Calculated properties

When BeZn₂S₃ [P3m1, no. 156] is calculated with DFT (PBEsol), the a is 3.670 angstrom, the unit cell dimension c is 9.028 angstrom, the calculated density is 3.721 g/cm^3, the average nearest-neighbor distance is 2.205 angstrom, the shortest Zn–X distance (X in the first shell) is 2.285 angstrom and the distance from zinc to the furthest atom in its first coordination sphere is 2.313 angstrom. We ran r²SCAN+rVV10 on La2Br [P-3m1] and found that its formation energy per atom is -0.98 eV atom⁻¹. When Y₂SbO₂ [I4/mmm, no. 139] is calculated with DFT (PBEsol), the net magnetization is 0.00 μB/atom. When Ag₂WS₄ [I4̄2m, no. 121] is calculated with r²SCAN+rVV10, the net magnetization is 0.00 μB/atom. When WVC₂ [P6̄m2, no. 187] is calculated with PET-OMAD-S (machine-learned potential), the formation energy per atom is -0.15 eV atom⁻¹. We ran r²SCAN+rVV10 on K₂BeF₄ [Pnma, no. 62] and found that its calculated density is 2.78 g/cm^3, its signed distance to the hull of all other phases (positive above) is -35 meV atom⁻¹ and its cohesive energy per atom is 4.69 eV atom⁻¹. When fluorite-type ScH2 [Fm-3m] is calculated with DFT-LDA (remark: without LO-TO splitting), the highest optical phonon frequency at Γ is 1231 cm-1. When Ac₄Sn₃ [I4̄3d, no. 220] is calculated with r²SCAN+rVV10, the formation energy per atom is -0.88 eV atom⁻¹. When Na₂HgSe₂ [I4/mmm, no. 139] is calculated with DFT (PBEsol), the frequency of the lowest Γ-point optical mode (negative values denote imaginary frequencies) is -31.65 cm-1. We ran DFT (PBE) on Fe₂NiBe₃ [P6₃/mmc, no. 194] and found that its largest atomic magnetic moment is 2.04 μ_B, its saturation magnetic polarisation Js is 0.83 T, its magnitude of the spin polarization at the Fermi level is 20 % and its E(lowest non-FM order) − E(FM) is 27 meV per magnetic atom. When UVO₅F [C2/m, no. 12] is calculated with r2SCAN meta-GGA, the net magnetization is 0.00 μB/atom. When rock-salt RbCl [Fm3̄m, no. 225] is calculated with DFT (PBEsol), the Poisson's ratio from the Hill-averaged bulk and shear moduli is 0.283, the polycrystalline longitudinal sound velocity is 3.118 km s⁻¹, the polycrystalline transverse sound velocity is 1.714 km s⁻¹ and the Debye temperature (elastic) is 173.8 K. Measurements on it find a Poisson's ratio of 0.29 (cubic, polycrystal, 293 K), a longitudinal speed of sound of 3.077 km/s (isotropic speed), a transverse speed of sound of 1.65 km/s (298 K) and a Debye temperature of 162 K (298 K, from elastic constants, from room-temperature elastic constants). When Sc₂InN₃ [Immm, no. 71] is calculated with PBEsol on HSE06 bands + spin-orbit coupling, the directionally averaged electron mobility at 300 K is 339.6 cm² V⁻¹ s⁻¹ and the p-type carrier mobility at 300 K (orientational average) is 180.8 cm² V⁻¹ s⁻¹. We ran r²SCAN+rVV10 on YPd₃Se₄ [Pm3̄n, no. 223] and found that its calculated density is 7.13 g/cm^3, its cohesive energy per atom is 4.45 eV atom⁻¹ and its DOS at EF is 0.386 per eV per atom. We ran DFT (PBEsol) on Li3As [P63/mmc] (+3% uniaxial strain along [0001]) and found that its E_strain is 3.830 meV atom⁻¹ and its σ (uniaxial, tension positive) is 2.463 GPa. We ran r2SCAN meta-GGA on Lu₂Hf₂TaAg₃ [P4/nmm, no. 129] and found that its volume per atom is 20.9 Å^3/atom.